Computed values

r2SCAN meta-GGA run on TiCu4Al (Cmmm) finished: volume per atom = 12.7 Å³/atom
r2SCAN meta-GGA run on Fe5PdPt6 (Cmmm) finished: μ_0M_s = 1.31 T, DOS spin polarization at EF = -48 %
r2SCAN meta-GGA run on Ti8GeSi7 (P-1) finished: 1D u_rms(Ti) at 0 K = 0.040 Å, 1D u_rms(Ge) at 0 K = 0.036 Å, 1D u_rms(Si) at 0 K = 0.045 Å
DFT (PBEsol) run on A15 Nb3Au finished: DOS within ~0.2 eV of EF = 1.434 states/eV per atom
DFT (PBEsol) run on CdZn4SeTe4 (R3m), +1.2% biaxial strain in the (10-10) plane (remark: without LO-TO splitting) finished: highest-frequency Γ mode without LO–TO splitting = 214 cm-1
r2SCAN meta-GGA run on La2Pd3PtGe4 (P-4m2) finished: CIE 1976 lightness = 75, a* (CIELAB colour) = -3, CIELAB yellow-blue coordinate b* = 9, C*ab = 10
r2SCAN meta-GGA run on TiWRh6 (P-6m2) finished: elastic shear modulus = 143 GPa, E-modulus = 366 GPa, Poisson ratio = 0.28, calculated density = 12.6 g/cm3, modulus of hydrostatic compression = 283 GPa, Ranganathan–Ostoja-Starzewski anisotropy index = 0.13
r2SCAN meta-GGA run on Ag2BeSnS4 (I-4) finished: linear strain along a (%) per 1% increase in volume = 0.28, percent c-axis strain at 1% volumetric strain = 0.44
r2SCAN+rVV10 run on Mg3Sb2 (C2/m) finished: incompressibility = 42 GPa; vs expt.: Mg3Sb2 (trigonal CaAl2Si2-type, P-3m1): bulk modulus 38 GPa (300 K, equation of state fit to powder XRD)
r2SCAN+rVV10 with HSE06 band edges run on Y2ZnSe4 (Fd-3m), Y_Zn center finished: (+1/0) thermodynamic transition level above the valence band edge = 1.04 eV, (+1/0) thermodynamic transition level below the conduction band edge = 0.01 eV
r2SCAN meta-GGA run on Co9Si (Imma) finished: volume per atom = 11.0 Å³/atom
r2SCAN meta-GGA run on CeIr3B2 (P6/mmm) finished: cerium 5d density of states at the Fermi energy per eV per cerium atom = 0.11, cerium 4f density of states at the Fermi energy per eV per cerium atom = 0.53, iridium 5d density of states at the Fermi energy per eV per iridium atom = 0.36, boron 2p density of states at the Fermi energy per eV per boron atom = 0.12
HSE06 hybrid DFT run on K2CaI4 (I4/mmm) finished: calculated density = 3.077 g/cm3, average distance from each atom to its closest neighbor = 3.175 Å, a = 6.134 Å, unit-cell parameter c = 17.96 Å, mean I-site bond distance (CN = 2) = 3.162 Å
r2SCAN meta-GGA run on TaCoAs (Pnma) finished: mean Bader basin volume V_Bader of Ta = 14.0 Å³, mean Bader basin volume V_Bader of Co = 11.3 Å³, mean Bader basin volume V_Bader of As = 16.0 Å³
PBEsol+DMFT run on alpha-NiMoO4, +1.6% biaxial strain parallel to (100) finished: largest paramagnetic-state d-shell local moment at long times = 1.852 μB, largest instantaneous d-shell moment m_inst = 1.900 μB
r2SCAN meta-GGA run on ZrRu4Al3 (P4/mmm) finished: average Bader charge of Zr = 1.59 e, average Bader charge of Ru = -1.80 e, average Bader charge of Al = 1.87 e